Calculated properties

MgGeSb2 in I-42d by r2SCAN+rVV10 (remark: without LO-TO splitting) => top optical phonon 263 cm⁻¹
TiNbSi in I4/mmm by DFT-r2SCAN (remark: without LO-TO splitting) => top optical phonon 401 cm⁻¹
TiZrTe4 in P2/m by DFT (LDA) (remark: without LO-TO splitting) => top optical phonon 254 cm⁻¹
AgPtW in P4/nmm by EAM (force field) (remark: without LO-TO splitting) => top optical phonon 174 cm⁻¹
Ca2KCsAs2 in P4mm by PET-OMAD-S+D3(BJ) (machine-learned potential) (remark: without LO-TO splitting) => top optical phonon 236 cm⁻¹
Al2GaP2Sb in I-4m2 by PBEsol+D3 (remark: without LO-TO splitting) => top optical phonon 419 cm⁻¹
CaCuTiP3O12 in R3c by DFT-r2SCAN (remark: has imaginary modes; without LO-TO splitting) => top optical phonon 1187 cm⁻¹
S in C222_1 by rVV10 (remark: without LO-TO splitting) => top optical phonon 525 cm⁻¹ [measured: S (Fddd): highest zone-centre phonon 476.8 cm⁻¹ (vibrational spectroscopy below 20 K)]
InPt4La2Si3 in P-4m2 by PET-MAD-S 1.6 (machine-learned potential) (remark: without LO-TO splitting) => top optical phonon 328 cm⁻¹
NiHf2Si3 in Fmmm by MACE-MPA-0 (machine-learned potential) (remark: without LO-TO splitting) => top optical phonon 505 cm⁻¹
InP in Fm-3m, at the lattice parameters of ScP by DFT-r2SCAN (remark: without LO-TO splitting) => top optical phonon 217 cm⁻¹ [measured: unstrained InP (zinc blende (B3), F-43m): highest zone-centre phonon 306.9 cm⁻¹ (confocal micro-Raman)]
Au3YGe in P4mm by DFT-PBEsol (remark: without LO-TO splitting) => top optical phonon 266 cm⁻¹
Ca4V2O9 in P-3c1 by DFT-r2SCAN (remark: without LO-TO splitting) => top optical phonon 763 cm⁻¹
ZnAgCu2 in P4/mmm, at the lattice parameters of Pd2AgZn by DFT-PBEsol (remark: without LO-TO splitting) => top optical phonon 171 cm⁻¹
B2 AlIr in Pm-3m by DFT-r2SCAN (remark: without LO-TO splitting) => top optical phonon 294 cm⁻¹
CuW2 in Fmmm by PET-OMAD-S (machine-learned potential) (remark: without LO-TO splitting) => top optical phonon 226 cm⁻¹
Zn3AsCl3 in Pm by DFT-PBEsol (remark: without LO-TO splitting) => top optical phonon 301 cm⁻¹
fluorite CaF2, strained +3.38% in shear between [110] and [001] by DFT-PBEsol (remark: without LO-TO splitting) => top optical phonon 322 cm⁻¹ [measured: unstrained CaF2 (fluorite, Fm-3m): highest zone-centre phonon 323 cm⁻¹ (single crystal, 300 K, Raman spectroscopy)]
Bi2Ca3Ba3SbH3 in R32, at 4 GPa by DFT-HSE06 (remark: without LO-TO splitting) => top optical phonon 1001 cm⁻¹
GaAuTe2 in I-42d, uniaxially strained by +3.6% along [110], zero transverse strain by MACE-MPA-0 (machine-learned potential) (remark: without LO-TO splitting) => top optical phonon 169 cm⁻¹
CdPb4S3Se2 in I4mm, biaxially strained by +0.75% in the (110) plane by DFT-HSE06 (remark: without LO-TO splitting) => top optical phonon 226 cm⁻¹
In4Se3S in R3m by r2SCAN+D3(BJ) (remark: without LO-TO splitting) => top optical phonon 267 cm⁻¹
WYBa2O6 in C2/m by r2SCAN+U (remark: without LO-TO splitting) => top optical phonon 818 cm⁻¹
Ta2Cs2TeSSe4 in P1, at the lattice parameters of Cs2V2TeSSe4 by PET-MAD-S 1.6 (machine-learned potential) (remark: without LO-TO splitting) => top optical phonon 395 cm⁻¹
NbCaB4 in P6/mmm by DFT-r2SCAN (remark: without LO-TO splitting) => top optical phonon 782 cm⁻¹
NbCu in Pm-3m by MACE-MPA-0 (machine-learned potential) (remark: without LO-TO splitting) => top optical phonon 186 cm⁻¹
Fe3MnP4 in Pmm2 by DFT-r2SCAN (remark: without LO-TO splitting) => top optical phonon 407 cm⁻¹
CoAsO4 in C2/m by MACE-MPA-0+D3(BJ) (machine-learned potential) (remark: without LO-TO splitting) => top optical phonon 604 cm⁻¹
Li5ReO6 in C2/m by DFT-r2SCAN (remark: without LO-TO splitting) => top optical phonon 814 cm⁻¹
NbTa4TiC6 in P3m1 by DFT-PBEsol (remark: without LO-TO splitting) => top optical phonon 692 cm⁻¹
Ga4S4TeSe in Imm2 by DFT-r2SCAN (remark: without LO-TO splitting) => top optical phonon 390 cm⁻¹
Cu2CdSiS2Se2 in Fmm2 by MACE-MPA-0 (machine-learned potential) (remark: without LO-TO splitting) => top optical phonon 425 cm⁻¹